How well do first-principles methods describe delafossite CuAlO2 (R-3m)?

Entropy at 300 K
- calculated, PBEsol: 65.6 J/(K mol CuAlO2)
- calculated, PET-OMAD-S (machine-learned potential): 67.84 J/(K mol CuAlO2)
- calculated, PBE: 67.08 J/(K mol CuAlO2)
- calculated, r2SCAN: 63.72 J/(K mol CuAlO2)
- expt.: 67 J/(mol K) (standard entropy, 298 K)
- expt.: 16 cal/(mol K) (standard entropy, 298 K)

Lattice thermal conductivity at 300 K
- calculated, Slack's formula on r2SCAN's elastic constants: 21.1 W/(m K)
- calculated, r2SCAN: 65.29 W/(m K)
- calculated, PET-OMat-S+D3(BJ) (machine-learned potential): 56.48 W/(m K)
- calculated, Slack's formula on r2SCAN+U's elastic constants: 17.8 W/(m K)
- calculated, PET-OMAD-S (machine-learned potential): 47.56 W/(m K)
- calculated, PBEsol: 61.06 W/(m K)
- calculated, PET-OMat-S (machine-learned potential): 47.79 W/(m K)
- calculated, Boltzmann equation in PET-MAD, on a structure that the potential relaxed and DFT didn't, by the Boltzmann equation in a learned potential: 60.87 W/(m K)
- calculated, PET-MAD-S 1.6 (machine-learned potential): 61.3 W/(m K)
- calculated, Boltzmann equation in r2SCAN+U: 61.6 W/(m K)
- calculated, Boltzmann equation in the hybrid HSE06: 61.1 W/(m K)
- calculated, Boltzmann equation in PBEsol: 58.4 W/(m K)
- calculated, Boltzmann equation in the hybrid HSE06, by the Boltzmann equation in HSE06: 61.13 W/(m K)
- calculated, Boltzmann equation in r2SCAN: 61.52 W/(m K)
- expt.: 3.5 W/(m K) (thermal conductivity, delafossite, 298 K)

Static dielectric constant
- calculated, r2SCAN: 9
- calculated, HSEsol: 8.33
- calculated, HSE06+D3: 8.31
- calculated, revPBE: 9.76
- calculated, PBEsol: 9.514
- calculated, r2SCAN+rVV10: 9.02
- calculated, r2SCAN+D3: 9.02
- calculated, RPBE: 9.79
- calculated, PBE0: 8.37
- calculated, HSE06: 8.39
- calculated, revPBE+D3: 9.59
- calculated, PBE: 9.576
- calculated, PBE+D3(BJ): 9.602
- calculated, LDA: 9.466
- expt.: 9.3 (single crystal, in the basal plane, infrared reflectance and fringe fit)